Task: estimate the GGA-PBEsol result for CsCl-type RhIn (Pm-3m).
Answer: average linear thermal expansion coefficient at 300 K 11.30 10⁻⁶/K, mean Gruneisen parameter ⟨γ⟩ (300 K) 2.382, heat capacity at constant pressure (300 K) 49.84 J/(mol K) and entropy (298.15 K) 74.48 J/(mol K)

Task: estimate the PET-OMAD, quasi-harmonic to first order, at constant pressure (on a structure that the potential relaxed and DFT didn't) result for cadmium thioindate (CdIn2S4) (I-4).
Answer: heat capacity at constant pressure at 300 K by a learned potential 161.0 J/(mol K)
As measured, CdIn2S4 (Fd-3m) has a heat capacity of 166.8 J/(mol K) (300 K).

Task: estimate the PBEsol, harmonic result for Y2ScGa6 (P6/mmm) (element: Sc).
Answer: ω_upper/ω_lower for the first phonon band gap (PBEsol, 1 if none) 1.06, PBEsol zero-point energy 27.6 meV/atom, S_vib (298 K, PBEsol) 335.7 J/(mol K), PBEsol harmonic phonon heat capacity C_V at 298 K 213.3 J/(mol K) and mean vibration frequency ⟨ω⟩ of scandium atoms with the PBEsol functional 150 cm⁻¹

Task: estimate the PET-OMAD-S (machine-learned potential) result for α2-trititanium aluminide (Ti3Al) (at 4.5 GPa).
Answer: frequency of the lowest Γ-point optical mode (negative values denote imaginary frequencies) 167.8 cm⁻¹, average linear thermal expansion coefficient at 300 K 1.842 10⁻⁶/K, basal-plane linear expansion coefficient α_⊥ at 300 K 3.584 10⁻⁶/K, linear thermal expansion coefficient parallel to the c axis at 300 K -1.641 10⁻⁶/K, mean Gruneisen parameter ⟨γ⟩ (300 K) 0.311 and heat capacity at constant pressure (300 K) 89.48 J/(mol K)
Experimentally, Ti3Al (D0_19, P63/mmc) at ambient pressure has a linear thermal expansion coefficient of 12 10⁻⁶/K. Experimentally, Ti3Al (P63/mmc) at ambient pressure has a linear thermal expansion coefficient of 12 10⁻⁶/K (296 to 1273 K).

Task: estimate the PET-OMAD-S (machine-learned potential) result for TiMo2B6 (R-3m).
Answer: average linear thermal expansion coefficient at 300 K 6.534 10⁻⁶/K, mean Gruneisen parameter ⟨γ⟩ (300 K) 1.493, heat capacity at constant pressure (300 K) 149.04 J/(mol K) and entropy (298.15 K) 127.71 J/(mol K)

Q: What does PET-OMAD-S (machine-learned potential) give for ε-titanium dihydride (TiH2) (I4/mmm)?
A: The average linear thermal expansion coefficient at 300 K is 11.04 10⁻⁶/K, the mean Gruneisen parameter ⟨γ⟩ (300 K) is 2.045, the heat capacity at constant pressure (300 K) is 28.164 J/(mol K) and the entropy (298.15 K) is 27.627 J/(mol K).
In experiments on it, the heat capacity is 30.12 J/(mol K) (295 K, quoted literature value) and the standard entropy is 29.7 J/(mol K) (298.15 K). In experiments on TiH2 (Fm-3m), the linear thermal expansion coefficient is 12.53 10⁻⁶/K (powder, 303 to 673 K, in-situ EXAFS).

Q: What does r2SCAN, harmonic, at constant volume give for ZrGe (Cmcm) (element: Ge)?
A: The constant-volume heat capacity at 298 K (r2SCAN, harmonic approximation) is 46.8 J/(mol K).

Q: What does GGA-PBEsol give for rock-salt caesium chloride (CsCl) (Fm-3m)?
A: The average linear thermal expansion coefficient at 300 K is 36.60 10⁻⁶/K, the mean Gruneisen parameter ⟨γ⟩ (300 K) is 1.632, the heat capacity at constant pressure (300 K) is 51.86 J/(mol K) and the entropy (298.15 K) is 104.82 J/(mol K).
In experiments on CsCl (CsCl structure, Pm-3m), the heat capacity is 52.46 J/(mol K) (299 K). In experiments on CsCl (Pm-3m), the linear thermal expansion coefficient is 50 10⁻⁶/K (298 K) and the Grüneisen parameter is 1.97 (expansion). In experiments on CsCl (cubic, Pm-3m), the standard entropy is 101.2 J/(mol K) (298 K).

Task: estimate the GGA-PBEsol result for Ga2PSb (P-4m2).
Answer: frequency of the lowest Γ-point optical mode (negative values denote imaginary frequencies) 67.96 cm⁻¹, average linear thermal expansion coefficient at 300 K 5.986 10⁻⁶/K, basal-plane linear expansion coefficient α_⊥ at 300 K 6.297 10⁻⁶/K, linear thermal expansion coefficient parallel to the c axis at 300 K 5.363 10⁻⁶/K, mean Gruneisen parameter ⟨γ⟩ (300 K) 0.735 and heat capacity at constant pressure (300 K) 92.36 J/(mol K)

Q: What does PBEsol, quasi-harmonic to first order, at constant pressure, with the electrons' part, if any give for SrCaTl6 (P4/mmm)?
A: The molar heat capacity C_p at 300 K using the PBEsol functional is 213.6 J/(mol K).

Task: estimate the PET-OMAD, quasi-harmonic to first order, at constant pressure, on a structure that the potential relaxed and DFT didn't result for TiTa4C5 (I4/m).
Answer: heat capacity at constant pressure at 300 K by a learned potential 184 J/(mol K)

Task: estimate the a learned potential, quasi-harmonic to first order, at constant pressure, on a structure that the potential relaxed and DFT didn't result for Tb3ZnTl2 (P-3m1).
Answer: heat capacity at constant pressure at 300 K by a learned potential 150.0 J/(mol K)

Task: estimate the a learned potential, quasi-harmonic to first order, at constant pressure, on a structure that the potential relaxed and DFT didn't result for Zr5Si3N (P63/mcm).
Answer: heat capacity at constant pressure at 300 K by a learned potential 198.0 J/(mol K)

Q: What does r2SCAN, quasi-harmonic to first order, at constant pressure, with the electrons' part, if any give for Li2AgCl3 (P-3m1)?
A: The r2SCAN-calculated heat capacity Cp at 300 K is 153.6 J/(mol K).

Task: estimate the GGA-PBEsol result for HgZnS2 (P3m1).
Answer: frequency of the lowest Γ-point optical mode (negative values denote imaginary frequencies) 36.91 cm⁻¹, average linear thermal expansion coefficient at 300 K 4.278 10⁻⁶/K, basal-plane linear expansion coefficient α_⊥ at 300 K 5.401 10⁻⁶/K, linear thermal expansion coefficient parallel to the c axis at 300 K 2.030 10⁻⁶/K, mean Gruneisen parameter ⟨γ⟩ (300 K) 0.487 and heat capacity at constant pressure (300 K) 92.44 J/(mol K)

Q: What does a learned potential, harmonic, at constant volume, on a structure that the potential relaxed and DFT didn't give for rock-salt YSe (Fm-3m)?
A: The constant-volume heat capacity C_V at 298 K (MLIP, harmonic approximation) is 47.6 J/(mol K).

Q: What does GGA-PBEsol give for magnesium silver antimonide (MgAgSb) (F-43m) (at 3 GPa)?
A: The frequency of the lowest Γ-point optical mode (negative values denote imaginary frequencies) is 150.3 cm⁻¹, the average linear thermal expansion coefficient at 300 K is 13.07 10⁻⁶/K, the mean Gruneisen parameter ⟨γ⟩ (300 K) is 1.742, the heat capacity at constant pressure (300 K) is 73.29 J/(mol K) and the entropy (298.15 K) is 113.67 J/(mol K).
Experiment gives MgAgSb (F-43m) at ambient pressure a linear thermal expansion coefficient of 21 10⁻⁶/K (300 to 693 K, high-temperature powder X-ray diffraction).

Q: What does GGA-PBE give for metallic rhodium (Rh)?
A: The average linear thermal expansion coefficient at 300 K is 8.768 10⁻⁶/K, the mean Gruneisen parameter ⟨γ⟩ (300 K) is 2.334, the heat capacity at constant pressure (300 K) is 25.03 J/(mol K) and the entropy (298.15 K) is 32.52 J/(mol K).
When it is measured, the linear thermal expansion coefficient is 8.5 10⁻⁶/K (electrodeposit), the Grüneisen parameter is 2.3 (fcc, 293 K), the heat capacity is 25 J/(mol K) and the standard entropy is 31.5 J/(mol K) (298.15 K, evaluated compilation).

Q: What does GGA-PBEsol give for RuCoSi2 (P4/mmm)?
A: The frequency of the lowest Γ-point optical mode (negative values denote imaginary frequencies) is 133.3 cm⁻¹, the average linear thermal expansion coefficient at 300 K is 10.53 10⁻⁶/K, the basal-plane linear expansion coefficient α_⊥ at 300 K is 13.94 10⁻⁶/K, the linear thermal expansion coefficient parallel to the c axis at 300 K is 3.725 10⁻⁶/K, the mean Gruneisen parameter ⟨γ⟩ (300 K) is 2.472 and the heat capacity at constant pressure (300 K) is 92.04 J/(mol K).

Q: What does LDA give for Li2PdAl (F-43m)?
A: The frequency of the lowest Γ-point optical mode (negative values denote imaginary frequencies) is 211.6 cm⁻¹, the average linear thermal expansion coefficient at 300 K is 16.00 10⁻⁶/K, the mean Gruneisen parameter ⟨γ⟩ (300 K) is 1.457, the heat capacity at constant pressure (300 K) is 87.68 J/(mol K) and the entropy (298.15 K) is 97.20 J/(mol K).

Q: What does GGA-PBEsol give for AgAl (I41/amd)?
A: The entropy (298.15 K) is 75.10 J/(mol K).

Q: What does PET-OMAD, quasi-harmonic to first order, at constant pressure (on a structure that the potential relaxed and DFT didn't) give for Y3Tc5NiSi6 (F222)?
A: The heat capacity at constant pressure at 300 K by a learned potential is 336 J/(mol K).

Q: What does a learned potential, harmonic, on a structure that the potential relaxed and DFT didn't give for Pd4Se (Cmcm)?
A: The MLIP ratio of the top to the bottom of the first phonon gap (1 if gapless) is 1, the vibrational zero-point energy calculated with a machine learning force field is 27.7 meV/atom and the harmonic lattice entropy at 298 K from ML force field phonons is 180.0 J/(mol K).
In experiments on Pd4Se (P-421c), the standard entropy is 200.1 J/(mol K) (298.15 K, adiabatic calorimetry).

Task: estimate the PET-MAD, anharmonic (SCPH), at 300 K, on a structure that the potential relaxed and DFT didn't result for GaGeSbO6 (P42nm) (temperature: 300).
Answer: SCPH atomic volume at 300 K using a machine learning interatomic potential 10.38 A^3/atom and vibrational entropy at 300 K from SCPH with a machine-learning potential 138.6 J/(mol K)

Task: estimate the GGA-PBEsol result for alpha-Zr (P63/mmc) (at 4.5 GPa).
Answer: frequency of the lowest Γ-point optical mode (negative values denote imaginary frequencies) 60.39 cm⁻¹, average linear thermal expansion coefficient at 300 K 3.664 10⁻⁶/K, mean Gruneisen parameter ⟨γ⟩ (300 K) 0.643, heat capacity at constant pressure (300 K) 24.85 J/(mol K) and entropy (298.15 K) 40.12 J/(mol K)
Experimentally, Zr (P63/mmc) at ambient pressure has a linear thermal expansion coefficient of 5.7 10⁻⁶/K (273 to 373 K) and a Grüneisen parameter of 0.771. Experimentally, Zr (hcp, P63/mmc) at ambient pressure has a standard entropy of 38.9 J/(mol K) (298 K). Experimentally, Zr (α, P63/mmc) at ambient pressure has a heat capacity of 25.2 J/(mol K) (300 K).

Task: estimate the PET-OMAD-S (machine-learned potential) result for magnesium germanium diphosphide (MgGeP2) (I-42d).
Answer: frequency of the lowest Γ-point optical mode (negative values denote imaginary frequencies) 96.61 cm⁻¹, average linear thermal expansion coefficient at 300 K 3.995 10⁻⁶/K, mean Gruneisen parameter ⟨γ⟩ (300 K) 0.484, heat capacity at constant pressure (300 K) 87.52 J/(mol K) and entropy (298.15 K) 105.84 J/(mol K)

Q: What does a learned potential, harmonic, on a structure that the potential relaxed and DFT didn't give for LuAgTe2 (P-421m)?
A: The MLIP ratio of the top to the bottom of the first phonon gap (1 if gapless) is 1, the vibrational zero-point energy calculated with a machine learning force field is 17.9 meV/atom and the harmonic lattice entropy at 298 K from ML force field phonons is 188.8 J/(mol K).

Task: estimate the PET-OMAD-S (machine-learned potential) result for ZrCo2Si2 (Fmmm).
Answer: average linear thermal expansion coefficient at 300 K 8.024 10⁻⁶/K, mean Gruneisen parameter ⟨γ⟩ (300 K) 1.633, heat capacity at constant pressure (300 K) 107.30 J/(mol K) and entropy (298.15 K) 112.25 J/(mol K)

Q: What does PET-OMAD-S (machine-learned potential) give for B2 YIr (Pm-3m)?
A: The average linear thermal expansion coefficient at 300 K is 8.862 10⁻⁶/K, the mean Gruneisen parameter ⟨γ⟩ (300 K) is 1.728, the heat capacity at constant pressure (300 K) is 48.80 J/(mol K) and the entropy (298.15 K) is 78.34 J/(mol K).

Q: What does PBEsol+DMFT at 600 K with a fixed double counting, paramagnetic give for ThCr2Si2-type KNi2Se2?
A: The DMFT gap in the paramagnetic phase is 0.0 eV, the effective mass enhancement from dynamical mean-field theory is 1.9, the DMFT electronic specific heat coefficient per formula unit is 27.2 mJ/(mol K²), the largest instantaneous local magnetic moment along one axis from DMFT is 1.07 Bohr magnetons and the maximum persistent local moment μ_loc (one Cartesian component, paramagnetic DMFT) is 0.3 Bohr magnetons.
When it is measured, the band gap is 0 eV (metallic, no gap) and the Sommerfeld coefficient is 44 mJ/(mol K²) (with a mass enhanced only at low temperatures, from 2 to 10 K, by heat capacity, on a powder).

Task: estimate the PBEsol, quasi-harmonic to first order, at constant pressure, with the electrons' part, if any result for Zr5Si3B (P63/mcm).
Answer: molar heat capacity C_p at 300 K using the PBEsol functional 203.4 J/(mol K)

Task: estimate the GGA-PBEsol result for beta-lithium aluminide (LiAl).
Answer: frequency of the lowest Γ-point optical mode (negative values denote imaginary frequencies) 272.5 cm⁻¹, average linear thermal expansion coefficient at 300 K 20.53 10⁻⁶/K, mean Gruneisen parameter ⟨γ⟩ (300 K) 1.342, heat capacity at constant pressure (300 K) 44.62 J/(mol K) and entropy (298.15 K) 45.62 J/(mol K)
Experiment gives it a standard entropy of 46.9 J/(mol K) (298 K).